Calculated properties

When Na2AcIO6 [P2_1/c, monoclinic] is calculated with r2SCAN, the b-axis electron effective mass is 0.59 m_e, the mn* at 8° to the bc-plane normal is 0.60 m_e and the effective mass of electrons at an angle of 8° to the crystallographic c axis is 0.66 m_e.
When InGeBiS [P3m1, trigonal] is calculated with PET-OMAD-S+D3(BJ) (machine-learned potential), the compression modulus is 42 GPa.
When Zr3GeN [Cmcm, orthorhombic] is calculated with r2SCAN, the V/N is 16.9 A^3/atom.
We ran r2SCAN on AgAs3O8 [C2/m, monoclinic] and found that its effective mass of holes at 4° to the a-axis is 4.3 m_e, its hole mass 4° off the ab-plane normal is 8.8 m_e and its b-axis hole mass mh,b is 9.5 m_e.
When Nb4SiSb2 [I4/mcm] is calculated with r2SCAN, the Nb 4d partial density of states at the Fermi level per eV per Nb atom is 0.88, the Si 3p partial density of states at the Fermi level per eV per Si atom is 0.13, the Sb 5s partial density of states at the Fermi level per eV per Sb atom is 0.026 and the Sb 5p partial density of states at the Fermi level per eV per Sb atom is 0.13.
When Nb3N [C222_1, orthorhombic] is calculated with r2SCAN, the calculated Eg is 0.00 eV.
When FeCo3Ga2 [P4/mmm, tetragonal] is calculated with r2SCAN, the real part of the relative permittivity at 633 nm is 10 and the ε″(633 nm) is 26.
We ran r2SCAN+U on Ir and Mn on each other's sites in SrMnIrO6 [P312, trigonal] (charge: 0) and found that its formation energy of a close antisite pair is 0.43 eV.
When 2H-tin disulfide is calculated with PBE0, the calculated Eg is 2.87 eV. In experiments on it, the band gap is 2.22 eV (hexagonal, 300 K).
We ran r2SCAN+rVV10 with dielectric-dependent hybrid r2SCAN band edges on F-43m GaAs(110) on P-4m2 Ga2AsP(100) [zincblende (110)] (remark: not checked against measurements) and found that its valence band offset ΔEv (positive if lower in Ga2AsP) is 0.22 eV and its conduction band offset ΔEc (positive if lower in Ga2AsP) is -0.28 eV.
When interstitial Li in NaPO3 [P-1] (in the growth that favours it most) is calculated with r2SCAN with HSE06 band edges (remark: further charges may be stable), the formation energy with the Fermi level at midgap is 0.66 eV.
We ran r2SCAN on Pd12Au6In [R-3, rhombohedral] and found that its number of 4d electrons per palladium atom in filled states is 9.4, its occupied Pd 4d band center relative to the Fermi level is -2.16 eV, its number of 5d electrons per gold atom in filled states is 9.7, its occupied Au 5d band center relative to the Fermi level is -3.97 eV, its number of 5s electrons per indium atom in filled states is 1.1 and its occupied In 5s band center relative to the Fermi level is -6.34 eV.
When Ca on Ga's site next to Zn on Ga's site in wurtzite GaN [P63mc] is calculated with HSE06, the E_bind (EF = Ev + Eg/2, positive = bound) is -0.48 eV, the E_bind (n-type limit, EF = Ec, positive = bound) is -0.48 eV and the E_bind (neutral pair from neutral constituents, positive = bound) is 0.47 eV.
We ran r2SCAN on PbCdS2 [R-3m, rhombohedral] and found that its Vzz(Pb) is -1.14 ×10²¹ V/m², its Pb-site field-gradient asymmetry parameter is 0.00, its Vzz(Cd) is 1.60 ×10²¹ V/m², its Cd-site field-gradient asymmetry parameter is 0.00, its Vzz(S) is 0.23 ×10²¹ V/m² and its S-site field-gradient asymmetry parameter is 0.00.
When Ba2PtCuAl4 [Amm2, orthorhombic] is calculated with r2SCAN, the lowest Γ-point phonon frequency excluding acoustic modes (imaginary reported as negative) is 55.08 1/cm.
We ran HSE06 on cadmium metastannate [P2_1/m, monoclinic] (under uniaxial strain of -1.5% in the [010] direction) and found that its calculated Eg is 2.44 eV. When unstrained CdSnO3 (Pnma) is measured, the band gap is 3.0 eV (powder).
When sulfur dichloride [P2_12_12_1, orthorhombic] is calculated with HSE06, the calculated direct gap Eg^dir is 3.31 eV and the calculated band gap including spin-orbit coupling is 3.25 eV.
We ran r2SCAN on Zr3Pt4 [R-3, rhombohedral] and found that its interband ε2 at 3 eV is 16 and its interband ε2 at 5 eV is 11.
When ZnS2C2Te6F6 [R-3, rhombohedral] is calculated with HSE06+D3(BJ), the calculated smallest direct gap is 0.550 eV.
When K5InI6 [C2/m, monoclinic] is calculated with r2SCAN+rVV10, the energy above the ground-state hull is 14 meV atom⁻¹, the cohesive energy is 2.82 eV atom⁻¹, the ρ is 3.47 g/cm3 and the heat of formation with spin-orbit effects included is -1.469 eV atom⁻¹.
We ran r2SCAN + spin-orbit coupling on BaV2As2 [I4/mmm] and found that its vanadium orbital moment m_orb for S ∥ c is -0.024 μB and its orbital moment of V for a-axis magnetisation is -0.024 μB.
We ran r2SCAN+U on pyroxmangite (MnSiO3) [P-1] and found that its B/G is 2.10, its longitudinal sound velocity vL is 6.57 km s⁻¹, its transverse speed of sound is 3.55 km s⁻¹, its average speed of sound is 3.96 km s⁻¹, its θ_Debye is 521 K and its glass limit of κ_lat is 1.5 W/(m K).
We ran r2SCAN+U on Ba2SrCu2HgO6 [P4/mmm] and found that its energy above the ground-state hull is 3 meV atom⁻¹, its ρ is 6.56 g/cm3 and its heat of formation with spin-orbit effects included is -1.928 eV atom⁻¹.
We ran r2SCAN on NaCaBe2(BO3)2F [Cc, monoclinic] and found that its V/N is 10.1 A^3/atom. Experimentally, it has a volume of 10.10 Å³/atom (293 K, diffraction).
When YRhIn5 [P4/mmm, tetragonal] is calculated with r2SCAN, the Y 4d partial density of states at the Fermi level per eV per Y atom is 0.41, the Rh 4d partial density of states at the Fermi level per eV per Rh atom is 0.33, the In 5s partial density of states at the Fermi level per eV per In atom is 0.044 and the In 5p partial density of states at the Fermi level per eV per In atom is 0.21.
When 1T-Nb2CS2 [P-3m1, trigonal] is calculated with vdW-DF3-opt2, the exfoliation energy per unit area is 26.44 meV/Å².
When MgV5O10 [P1, triclinic] is calculated with r2SCAN+U, the effective electron mass at 30° to the b* axis is 3.0 m_e, the electron mass 31° off the ab-plane normal is 12 m_e and the me* at 11° from a is 14 m_e.
When spinel ZnTi2O4 (under biaxial strain of +1% in the (111) plane) is calculated with PBEsol+DMFT, the calculated Eg is 0.00 eV.
When BaAu2O4(100) (I4_1/a) with a Lu(10-10) (P6_3/mmc) overlayer is calculated with r2SCAN+rVV10 (remark: this method failed a lab check: work of separation), the work of separation is 7.75 J/m2.
When Sc3As [Cmcm] is calculated with r2SCAN, the Bader volume averaged over Sc sites is 18.2 Å³ and the Bader volume averaged over As sites is 31.6 Å³.
We ran PBEsol on Cs2K2BeSb2 [R-3m, rhombohedral] and found that its effective mass of electrons is 0.26 m_e.
We ran r2SCAN on Ti2Ir2BiSb [Pm, monoclinic] and found that its energy separation ΔE to the next valence band is 0.00 eV.